DFT results

Co1 S3 Sb1 in Pnma, Sn(Sb) defect, in the growth that favours it most
functional: r²SCAN with HSE06 band edges
E_form (E_F at midgap): 0.50 eV

O12 Rh1 Sc6 in R-3
functional: DFT (r2SCAN)
maximum integrated spin magnetization within an atomic sphere: 1.25 Bohr magnetons

Al1 Co2 Hf2 Ir2 Mg1 in P-4m2
functional: DFT (r2SCAN)
heat of formation: -0.72 eV atom⁻¹

Co6 Fe1 Mn5 in Cmmm
functional: DFT (r2SCAN)
single-crystal elastic constant C11: 379 GPa
single-crystal elastic constant C12: 97.3 GPa
single-crystal elastic constant C13: 147 GPa
single-crystal elastic constant C22: 377 GPa
single-crystal elastic constant C23: 148 GPa
single-crystal elastic constant C33: 327 GPa

hexagonal tripotassium bismuthide(10-10) slab in P6_3/mmc
functional: r²SCAN+rVV10
surface energy: 0.25 J m-2

N1 O3 P1 Sr2 in Pnma
functional: GW (G₀W₀@r²SCAN)
calculated E_g (direct): 6.26 eV
Z_VBM: 0.80
Z factor at the conduction band edge: 0.86
calculated band-gap energy (incl. SOC): 6.25 eV
calculated direct band gap with SOC: 6.26 eV

Cl2 F4 Ge1 Rb2 in C2/m
functional: r²SCAN + spin-orbit coupling
valence-band spin splitting Δ_v: 0.00 meV
coefficient α of the SOC-induced valence-band spin splitting: 0.00 eV Å
conduction band spin-splitting energy: 0.00 meV
conduction band spin splitting parameter α_c: 0.00 eV Å

Ag3 Ca2 In1 Zn4 in P-4m2
functional: DFT (r2SCAN)
absorption cross section per particle volume (C_abs/V) for a small sphere immersed in water, 400 to 700 nm: 28 μm²/μm³
absorption cross section per particle volume (C_abs/V) for a small sphere immersed in water, 700 to 1350 nm: 2.5 μm²/μm³

P1 Re2 in Pnma
functional: r²SCAN0
B_0: 353 GPa
experiment: bulk modulus 304 GPa (powder)

V4InC2As in P-6m2, (11-20) surface, 4.5 Å film
functional: DFT-PBEsol
workfunction: 4.30 eV

Ag2 Ge1 Mg1 Te4 in I-42m
functional: DFT (r2SCAN)
B_0: 42 GPa

C3 Si2 Zr1 in Imm2, +3% uniaxial strain along [010]
functional: sX-LDA
calculated direct band gap: 0.655 eV